According to lab measurements, Ni2GeO4 (spinel, Fd-3m, Z = 8) has a unit cell volume of 554.6 Å³.
According to lab measurements, C10H9ClN2O (P-1, 46 atoms per cell, 294 K, diffraction) has a unit cell volume of 481.4 Å³.